Simulation summary

According to r2SCAN, AgLi4Y (F-43m, cubic) has a lowest optical phonon at the zone centre (negative if imaginary) of 71.72 cm⁻¹. At the PET-OMAD-S (machine-learned potential) level, Ga7Pd (Fm-3m, cubic) shows a lowest optical phonon at the zone centre (negative if imaginary) of -42.37 cm⁻¹. According to MACE-MPA-0 (machine-learned potential), Cd5SSe4 (I4/mmm, tetragonal) has a lowest optical phonon at the zone centre (negative if imaginary) of 17.66 cm⁻¹. At the r2SCAN level, MnGe4Se5 (I4, tetragonal) (remark: not the ground state) shows a lowest optical phonon at the zone centre (negative if imaginary) of 15.55 cm⁻¹. According to PBEsol, SnZnCu2S4 (I-4, tetragonal) has a lowest optical phonon at the zone centre (negative if imaginary) of 76.89 cm⁻¹, a mean lattice thermal conductivity at 300 K of 12.59 W/(m K), a lattice thermal conductivity across the c axis at 300 K of 12.63 W/(m K), a lattice thermal conductivity along the c axis at 300 K of 12.51 W/(m K) and a mean lattice thermal conductivity at 300 K with a single isotope of each element of 12.84 W/(m K). When SnZnCu2S4 (I-4) is measured, the thermal conductivity is 5.1 W/(m K) (single crystal, 295 K, 3-omega method) and the thermal conductivity is 4.72 W/(m K) (300 K). According to HISS, Sn2Mg2P3As (C2, monoclinic) (+0.75% biaxial strain in the (001) plane) has a lowest optical phonon at the zone centre (negative if imaginary) of 90.38 cm⁻¹. According to SevenNet-0+D3(BJ) (machine-learned potential), CdZn2S3 (Cmc21, orthorhombic) has a lowest optical phonon at the zone centre (negative if imaginary) of 58.83 cm⁻¹. At the rVV10 level, PtSnTiSe6 (P3m1, trigonal) (+3.6% biaxial strain in the (0001) plane, other dimensions held) shows a lowest optical phonon at the zone centre (negative if imaginary) of -50.83 cm⁻¹.